Calculated properties

compound	symmetry	system	method	remark	result	measured
Na3VOS3	Cmc21	(010) surface, ending in Na3S3 over VO	DFT (r2SCAN)	-	specific surface energy 0.18 J/m²	-
Sr3Cu2Al9	Immm	-	DFT (r2SCAN)	-	400–700 nm absorption cross section per volume of a sphere in water in the small-particle limit 14 μm²/μm³; 700–1350 nm absorption cross section per volume of a sphere in water in the small-particle limit 5.0 μm²/μm³	-
LaBi2O4F	P4/mmm	-	DFT (r2SCAN)	-	hull distance 89 meV/atom; cohesive energy per atom 4.86 eV atom⁻¹; calculated density 7.99 g/cc; formation energy per atom including spin-orbit coupling -2.163 eV atom⁻¹	-
I-42d ZnGeAs2(100) on top of I-42d ZnSnP2(100), lattice match 2	-	-	hybrid DFT (HSE06)	not checked against measurements	E_v(ZnGeAs2) - E_v(ZnSnP2) 0.41 eV; E_c(ZnGeAs2) - E_c(ZnSnP2) -0.26 eV	-
Mg2WCo5B2	P4/mbm	-	DFT (r2SCAN)	-	mean Bader atomic volume of magnesium 5.1 Å3; mean Bader atomic volume of tungsten 15.8 Å3; mean Bader atomic volume of cobalt 13.5 Å3; mean Bader atomic volume of boron 8.4 Å3	-
thorianite (ThO2)	-	-	rVV10	-	volume per atom 15.1 Å3/atom	volume = 14.57 Å³/atom (diffraction)
CaAu11Sn	C2/m	-	DFT (r2SCAN)	-	ε′(633 nm) -14; optical dielectric constant (imaginary part, 633 nm) 12	-
Al2Si4O10(O2)	P-1	-	hybrid DFT (HSE06)	-	calculated bandgap energy 5.71 eV	-
ZrGaAl2	I4/mmm	15 GPa	MACE-MPA-0 (machine-learned potential)	-	volume per atom 15.3 Å3/atom	-
Li3Dy2HoSe6	C2/m	-	DFT (r2SCAN)	-	m_h* (⊥ ab plane) 0.35 m₀; m*_h,a 1.8 m₀; hole effective mass along [010] 1.8 m₀	-
Mg2MoB6	P6/mmm	(10-10) slab, terminated by MgB2 over MoB2	DFT (r2SCAN)	-	magnetic moment within the atomic spheres of the uppermost Mo atoms 0.02 Bohr magnetons	-
Fd-3m Si(100) on top of P4_2/nmc HfO2(100), lattice match 2	-	-	r2SCAN+rVV10 with HSE06 band edges	-	E_v(Si) - E_v(HfO2) 3.79 eV; E_c(Si) - E_c(HfO2) -1.40 eV	the interface of Si with HfO2: valence band offset = 3.04 eV (Si's edge is the higher, high-k gate stack on Si), conduction band offset = 1.5 eV (HfO2's edge is the higher, approximate)